DFT results

## YPd2Al (space group P63/mmc)
r²SCAN results
calculated density: 7.29 g cm⁻³
E$_{hull}$ (compound itself excluded from the hull): -9 meV per atom
atomisation energy per atom: 4.94 eV/atom
density of states at the Fermi level: 0.54 per eV per atom

## orthorhombic Ca$_{6}$NiZn$_{3}$ (space group Immm, No. 71)
r²SCAN results
calculated density: 2.99 g cm⁻³
E$_{hull}$ (compound itself excluded from the hull): 30 meV per atom
atomisation energy per atom: 2.30 eV/atom
density of states at the Fermi level: 0.72 per eV per atom

## tetragonal K$_{2}$VO(P$_{2}$O$_{7}$) (space group P4bm, No. 100)
r²SCAN results
calculated density: 2.85 g cm⁻³
atomisation energy per atom: 5.29 eV/atom

## monoclinic BiGaSe$_{3}$ (space group Cm, No. 8)
r2SCAN+rVV10 results
calculated density: 6.07 g cm⁻³
E$_{hull}$ (compound itself excluded from the hull): 27 meV per atom
atomisation energy per atom: 3.28 eV/atom

## orthorhombic PrRe$_{2}$C$_{2}$ (space group Fddd, No. 70)
r²SCAN results
calculated density: 12.29 g cm⁻³
E$_{hull}$ (compound itself excluded from the hull): 203 meV per atom
density of states at the Fermi level: 0.43 per eV per atom

## tetragonal Ti$_{2}$VRu$_{4}$Si (space group P4/mmm, No. 123)
r²SCAN results
calculated density: 8.86 g cm⁻³
E$_{hull}$ (compound itself excluded from the hull): 33 meV per atom
atomisation energy per atom: 6.23 eV/atom
density of states at the Fermi level: 0.42 per eV per atom

## vacancy-ordered double perovskite rubidium hexabromopalladate(IV) (space group Fm-3m, No. 225)
r2SCAN+rVV10 results
calculated density: 4.57 g cm⁻³
E$_{hull}$ (compound itself excluded from the hull): -81 meV per atom
atomisation energy per atom: 2.80 eV/atom

## tetragonal TlCu$_{4}$Se$_{3}$ (space group P4/mmm, No. 123)
r²SCAN results
calculated density: 7.44 g cm⁻³
E$_{hull}$ (compound itself excluded from the hull): 18 meV per atom
atomisation energy per atom: 3.40 eV/atom
density of states at the Fermi level: 0.35 per eV per atom

## Na4Bi2Te (space group I4/mmm)
optB86b-vdW results
calculated density: 5.08 g cm⁻³
E$_{hull}$ (compound itself excluded from the hull): 44 meV per atom
density of states at the Fermi level: 0.30 per eV per atom

## monoclinic NaSiAsO$_{5}$ (space group C2/c, No. 15)
r²SCAN results
calculated density: 4.18 g cm⁻³
E$_{hull}$ (compound itself excluded from the hull): 53 meV per atom
atomisation energy per atom: 4.95 eV/atom

## tetragonal Na$_{2}$MgHgSb$_{2}$ (space group P-4m2, No. 115)
r²SCAN results
calculated density: 5.12 g cm⁻³
atomisation energy per atom: 1.99 eV/atom

## NbICl4 (space group C2/c)
r2SCAN+rVV10 results
calculated density: 3.40 g cm⁻³
E$_{hull}$ (compound itself excluded from the hull): 65 meV per atom
atomisation energy per atom: 3.55 eV/atom

## orthorhombic CsLiHfTe$_{3}$ (space group Cmcm, No. 63)
r²SCAN results
calculated density: 5.78 g cm⁻³
E$_{hull}$ (compound itself excluded from the hull): 14 meV per atom
atomisation energy per atom: 3.74 eV/atom

## tetragonal Si$_{3}$O$_{4}$Br$_{2}$Cl$_{2}$ (space group I4$_{1}$, No. 80)
r²SCAN results
calculated density: 1.95 g cm⁻³
atomisation energy per atom: 4.95 eV/atom

## tetragonal HfVCSi (space group P4/mmm, No. 123)
PBEsol results
calculated density: 8.107 g cm⁻³
mean NN distance: 2.300 Å
unit-cell parameter a: 3.464 Å
cell parameter along the c axis: 4.600 Å
mean V-site bond distance (CN = 6): 2.400 Å

## tetragonal CsCaPt$_{5}$Sb$_{2}$ (space group P4/mmm, No. 123)
r2SCAN+rVV10 results
calculated density: 11.23 g cm⁻³
atomisation energy per atom: 4.97 eV/atom
density of states at the Fermi level: 0.436 per eV per atom

## orthorhombic SrRhSn$_{2}$ (space group Cmcm, No. 63)
r²SCAN results
calculated density: 7.26 g cm⁻³
atomisation energy per atom: 4.12 eV/atom
density of states at the Fermi level: 0.43 per eV per atom

## LiAu2Zn (space group Fm-3m)
r²SCAN results
calculated density: 12.81 g cm⁻³
atomisation energy per atom: 2.90 eV/atom
density of states at the Fermi level: 0.25 per eV per atom

## Li3Pt2 (space group R-3m)
r²SCAN results
calculated density: 9.45 g cm⁻³
E$_{hull}$ (compound itself excluded from the hull): 98 meV per atom
atomisation energy per atom: 3.71 eV/atom
density of states at the Fermi level: 0.31 per eV per atom

## Mg2AuAl3 (space group R-3m)
r²SCAN results
calculated density: 5.04 g cm⁻³
E$_{hull}$ (compound itself excluded from the hull): 72 meV per atom
atomisation energy per atom: 3.14 eV/atom
density of states at the Fermi level: 0.38 per eV per atom

## γ′-Fe$_{3}$PdN
r2SCAN+rVV10 results
calculated density: 8.49 g cm⁻³
E$_{hull}$ (compound itself excluded from the hull): -42 meV per atom
atomisation energy per atom: 4.98 eV/atom
density of states at the Fermi level: 0.65 per eV per atom

## LiNbO3-type FeScO3 (space group R3c)
r2SCAN+rVV10 results
calculated density: 4.60 g cm⁻³
E$_{hull}$ (compound itself excluded from the hull): 36 meV per atom
atomisation energy per atom: 6.32 eV/atom

## Heusler LiPd$_{2}$Ge (space group Fm-3m, No. 225)
PBEsol results
calculated density: 9.045 g cm⁻³
mean NN distance: 2.593 Å
unit-cell parameter a: 5.988 Å
mean Pd-site bond distance (CN = 8): 2.593 Å
experimental value: a = 6.008 Å (Heusler L21, 300 K, powder XRD)

## tetragonal RuZn (space group P4/nmm, No. 129)
r²SCAN results
calculated density: 10.23 g cm⁻³
E$_{hull}$ (compound itself excluded from the hull): 44 meV per atom
atomisation energy per atom: 3.96 eV/atom
density of states at the Fermi level: 0.37 per eV per atom

## cubic KU$_{2}$O$_{6}$ (space group Fm-3m, No. 225)
r2SCAN+U results
calculated density: 6.70 g cm⁻³
E$_{hull}$ (compound itself excluded from the hull): 44 meV per atom

## tetragonal Sr$_{2}$HfGeO$_{6}$ (space group P4/mbm, No. 127)
r2SCAN+rVV10 results
calculated density: 7.09 g cm⁻³
E$_{hull}$ (compound itself excluded from the hull): 39 meV per atom
atomisation energy per atom: 6.29 eV/atom

## tetragonal IrHg$_{2}$ (space group P4/mmm, No. 123)
PBEsol results
calculated density: 15.53 g cm⁻³
mean NN distance: 2.748 Å
unit-cell parameter a: 4.642 Å
cell parameter along the c axis: 2.944 Å
mean Ir-site bond distance (CN = 10): 2.788 Å

## Zr2Ti3BSb3 (space group P63/mcm)
r2SCAN+rVV10 results
calculated density: 7.06 g cm⁻³
E$_{hull}$ (compound itself excluded from the hull): 133 meV per atom
atomisation energy per atom: 5.26 eV/atom
density of states at the Fermi level: 0.44 per eV per atom

## rhombohedral ZnGaAsTe (space group R3m, No. 160)
r2SCAN+rVV10 results
calculated density: 5.56 g cm⁻³
E$_{hull}$ (compound itself excluded from the hull): 54 meV per atom
atomisation energy per atom: 3.00 eV/atom

## rhombohedral Pb$_{5}$Ti$_{6}$O$_{15}$(SeO$_{3}$)$_{2}$ (space group R-3m, No. 166)
r²SCAN results
calculated density: 6.82 g cm⁻³
E$_{hull}$ (compound itself excluded from the hull): 87 meV per atom
atomisation energy per atom: 5.39 eV/atom

## Ba3MgO4 (space group P21/m)
r²SCAN results
calculated density: 5.77 g cm⁻³
atomisation energy per atom: 5.13 eV/atom

## WTcSb (space group F-43m)
r²SCAN results
calculated density: 11.68 g cm⁻³
atomisation energy per atom: 5.43 eV/atom
density of states at the Fermi level: 0.116 per eV per atom